Computed values

silver(II) fluoride (space group Immm, #71), +3% biaxial strain in the (010) plane by vdW-DF-cx → calculated band-gap energy 0.00 eV [experiment: unstrained AgF2 (alpha-AgF2, Pbca): band gap 2.2 eV (ceramic, spectroscopic ellipsometry)]
Li2Y2Sn2Mo9O24 (space group R3m) by HSE06 → calculated band-gap energy 1.97 eV
ScPd₆Ga₂ (010) surface (space group C2/m, #12), 6.7 Å film by PBEsol → calculated band-gap energy 0.00 eV
SrMg₂F₆ (space group P3̄1m, #162) by HSE06 → calculated band-gap energy 9.37 eV
C16H9ClO4 (space group P-1) by HSE06 → calculated band-gap energy 3.70 eV
SrMg30CoO32 (space group P4/mmm) by HSE06 → calculated band-gap energy 4.47 eV
ruthenium tetroxide (space group C2/c, #15), +1.5% uniaxial strain along [100] by HSE06+D3(BJ) → calculated band-gap energy 3.51 eV
Ni₃Mn₂W(PO₄)₆ (space group P1, #1) by HSE06 → calculated band-gap energy 0.57 eV
K₃Ag₃Sb₂ (space group R3̄m, #166) by rev-vdW-DF2 → calculated band-gap energy 1.26 eV
AgCu2Al4 (space group R-3m) by r²SCAN+SOC → calculated band-gap energy 0.00 eV
PrSeCl (space group P4/nmm, #129) by PBEsol+D3(BJ) → calculated band-gap energy 0.00 eV
BaMg₂Cu₂ (space group I4/mmm, #139), -1.5% uniaxial strain along [001] by r2SCAN → calculated band-gap energy 0.00 eV
Ba6SeTe3S2 (space group C2) by HSE06 → calculated band-gap energy 2.34 eV
Sn₅Ge₃P₈ (space group Cm, #8) by r²SCAN+D3(BJ) → calculated band-gap energy 0.00 eV
C₁₂H₁₂AgNO₃S (space group P2₁, #4) by HSE06 → calculated band-gap energy 3.88 eV
PdPtTe₄ (space group P2/m, #10) by HSE06 → calculated band-gap energy 0.00 eV
Ca2AgHgF8 (space group P-1) by HSE06 → calculated band-gap energy 3.07 eV
Ga₃AlB₃N₇ (space group R3m, #160) by DD-RSH-CAM (remark: doubtful: the k-mesh, or the interpolation on it, may be too coarse) → calculated band-gap energy 5.49 eV
rutile hafnium oxide by PBEsol → calculated band-gap energy 3.89 eV [experiment: HfO2 (amorphous): band gap 5.7 eV (electron energy loss spectroscopy)]
CaCd₃ZnTe₅ (space group R3m, #160) by r²SCAN0 → calculated band-gap energy 2.69 eV
C40 TaGe2 (space group P6422), (0001) surface, 4.5 Å film by r2SCAN → calculated band-gap energy 0.00 eV [experiment: bulk TaGe2 (C40, P6222): band gap 0 eV (a metal, no gap)]
B20 FeGe (space group P213) by HSEsol → calculated band-gap energy 0.00 eV [experiment: band gap 0 eV (a metal, no gap)]
CsNbN₂ (space group Fd3̄m, #227) by r²SCAN0 → calculated band-gap energy 3.55 eV
BaMgS2O8 (space group R-3) by DD-r²SCANH → calculated band-gap energy 10.56 eV